Calculated properties

We ran DFT-r2SCAN on hexagonal CaKBO3 in P63/mmc and found that its computed smallest direct gap is 4.09 eV. When monoclinic In2CeCs2As4 in C2/m is calculated with DFT-HSE06, the computed smallest direct gap is 1.30 eV and the bandgap calculated with spin–orbit coupling (SOC) is 1.11 eV. When 2H-molybdenum(IV) selenide in P63/mmc (geometry optimized at the r²SCAN+rVV10 level) is calculated with r2SCAN0, the computed smallest direct gap is 2.51 eV. In the lab, MoSe2 (P63/mmc) shows a smallest direct gap of 1.55 eV (single crystal, 300 K, A exciton transition energy, exciton binding not added, piezoreflectance). We ran DFT-HSE06 on BaCu2Ge2O7 in Pnma and found that its computed smallest direct gap is 4.12 eV. When rhombohedral Ag3LuCl6 in R-3 is calculated with r2SCAN+rVV10, the computed smallest direct gap is 3.46 eV. We ran DFT-HSE06 on monoclinic Bi2TlK3S6 in C2/m and found that its computed smallest direct gap is 2.08 eV, its bandgap calculated with spin–orbit coupling (SOC) is 1.82 eV and its computed SOC-corrected minimum direct gap is 2.06 eV. When AgAlS2 in Pna21 is calculated with DFT-HSE06, the computed smallest direct gap is 3.32 eV and the bandgap calculated with spin–orbit coupling (SOC) is 3.30 eV. Experimentally, AgAlS2 (I-42d) has a band gap of 3.19 eV (the energy of the direct band-edge exciton, at 300 K, by thermoreflectance spectroscopy, on a single crystal). Experimentally, AgAlS2 (chalcopyrite, I-42d) has a band gap of 3.13 eV. We ran DFT-HSE06 on orthorhombic GaEuRbTe3 in Cmcm and found that its computed smallest direct gap is 0.51 eV. We ran DFT-HSE06 on rhombohedral Li2SeCl6 in R-3 and found that its computed smallest direct gap is 3.92 eV, its bandgap calculated with spin–orbit coupling (SOC) is 3.72 eV and its computed SOC-corrected minimum direct gap is 3.82 eV. We ran DFT-HSE06 on monoclinic Sr2TlSbO6 in P21/c and found that its computed smallest direct gap is 2.41 eV, its bandgap calculated with spin–orbit coupling (SOC) is 2.40 eV and its computed SOC-corrected minimum direct gap is 2.40 eV. When cubic NdLa3Si4O5N6 in P213 is calculated with DFT-HSE06 (remark: 4f levels left out), the computed smallest direct gap is 4.84 eV. When rhombohedral TmHIBr in R3m is calculated with DFT-HSE06 (remark: 4f levels left out), the computed smallest direct gap is 4.30 eV, the bandgap calculated with spin–orbit coupling (SOC) is 3.84 eV and the computed SOC-corrected minimum direct gap is 4.02 eV. When K2NaUTe4 in P2/m is calculated with DFT-HSE06, the computed smallest direct gap is 1.06 eV. We ran r2SCANh on monoclinic Ta3FeBi2O12 in Pc and found that its computed smallest direct gap is 3.27 eV, its bandgap calculated with spin–orbit coupling (SOC) is 3.22 eV, its calculated density is 8.86 g/cm3 and its E_hull (compound itself excluded from the hull) is 24 meV/atom. We ran r2SCANh on LaBiTc2O10 in P1 and found that its computed smallest direct gap is 3.21 eV, its bandgap calculated with spin–orbit coupling (SOC) is 3.20 eV, its calculated density is 5.31 g/cm3 and its E_hull (compound itself excluded from the hull) is 11 meV/atom. When monoclinic ZrPm2Cs2Se6 in C2/m is calculated with DFT-HSE06 (remark: 4f levels left out), the computed smallest direct gap is 2.59 eV.